formula; symmetry; system; functional; remark; result; expt.
strontium trisulfide (SrS3); P-42_1m, #113; -; PET-OMAD; -; MLIP-predicted thermal pressure coefficient αK_T at 300 K 3.02 MPa/K; -
Al4SnO8; C2/m; neutral Al vacancy (4-fold site), 39-atom cell, from the pure elements; PBE+D3; doubtful: it includes the strain energy of another functional's geometry; formation enthalpy 12.2 eV; -
B2 ruthenium aluminide; Pm-3m, #221; -; DFT (PBEsol); -; K0 221 GPa; bulk modulus 208 GPa
CaOs2P2; I4/mmm; -; DFT (r2SCAN); -; total magnetic moment per atom 0.0 μ_B/atom; -
Cu2SiO3; Cmc2_1, #36; -; DFT (PBEsol); -; direction-averaged n(0) 2.186; -
Li3LaSb2; P-3m1, #164; -; r2SCAN+rVV10; -; "crystallographic density Dx 4.86 g/cc; E_compound − E_competing phases -33 meV/atom; cohesive energy 3.47 eV per atom"; -
chromium(II) iodide (CrI2); Pbcn, #60; -; r2SCAN+rVV10; -; "maximum on-site magnetic moment 3.78 Bohr magnetons; saturation magnetic polarisation Js 0.50 T; magnitude of the spin polarization at the Fermi level 100 %"; CrI2 (Cmc21): ordered moment 2.95 μB (for Cr, 8 K, time-of-flight neutron powder diffraction)
NaAlTe2; P3_121, #152; -; HSEsol; -; "calculated Eg (direct) 2.94 eV; crystallographic density Dx 3.94 g/cc"; -
CoBO3; R-3c, #167; -; r2SCAN+U; -; total magnetic moment per atom 0.0 μ_B/atom; -
romarchite (tin monoxide); -; 2D form, layer count 4; PBE+D3(BJ); -; cleaving energy 0.6 J m-2; -
α-magnesium; -; biaxial ε∥ = +0.5%, (0001) plane; DFT (PBEsol); -; "lowest optical phonon frequency at Γ (imaginary shown as negative) 128.7 cm⁻¹; phonon resistivity ρph perpendicular to c at T = 300 K 4.089 μΩ·cm; c-axis electron-phonon resistivity at 300 K 3.562 μΩ·cm; e-ph coupling constant 0.248; 300 K electron mean free path 25.75 nm"; "unstrained Mg (P63/mmc): resistivity 3.94 μΩ cm (single crystal, along c, 300 K); unstrained Mg (hcp, P63/mmc): electron–phonon coupling constant 0.29 (tunnelling, proximity tunnel effect); unstrained Mg (hexagonal, P63/mmc): resistivity 4.5 μΩ cm (single crystal, in the basal plane, 298 K)"
ordered Ge0.1Si0.9; Cm, #8; +2% [010] uniaxial strain; GFN1-xTB (tight binding); -; calculated direct gap Eg,dir 0.746 eV; -
CsPtF3; Pm-3m, #221; -; DFT (r2SCAN); -; "crystallographic density Dx 7.37 g/cc; E_compound − E_competing phases 330 meV/atom; cohesive energy 3.63 eV per atom"; -
B2AsSb; R3m, #160; +1.5% [0001] uniaxial strain; DFT (PBEsol); -; "elastic constant C13 32.81 GPa; elastic constant C33 271.7 GPa; elastic constant C44 88.69 GPa; energy relative to the unstrained structure 2.944 meV/atom; uniaxial stress (tension positive) 4.046 GPa; ν (Hill average) 0.160"; -
TaNb2InC2; R3m, #160; -; DFT (r2SCAN); -; "spin polarization of the current (negative for minority spin) 0.0 %; minimum plasma frequency over all directions 1.35 eV; free-carrier plasma frequency along the direction where it is highest 2.20 eV; resistivity–mean free path product 47.5 10⁻¹⁶ Ω m²; best-axis ρλ product 38.6 10⁻¹⁶ Ω m²; (ρλ)_max (worst axis) 88.0 10⁻¹⁶ Ω m²"; -
rock salt neptunium monoselenide; -; element: Se, temperature: 1200, vacancies: 2; PET-OMat, by classical dynamics; an upper limit; log₁₀ of the selenium self-diffusion coefficient (or its upper limit) from molecular dynamics with a universal machine-learning potential at 1200 K with 2% of Se sites vacant -8.38 cm²/s; -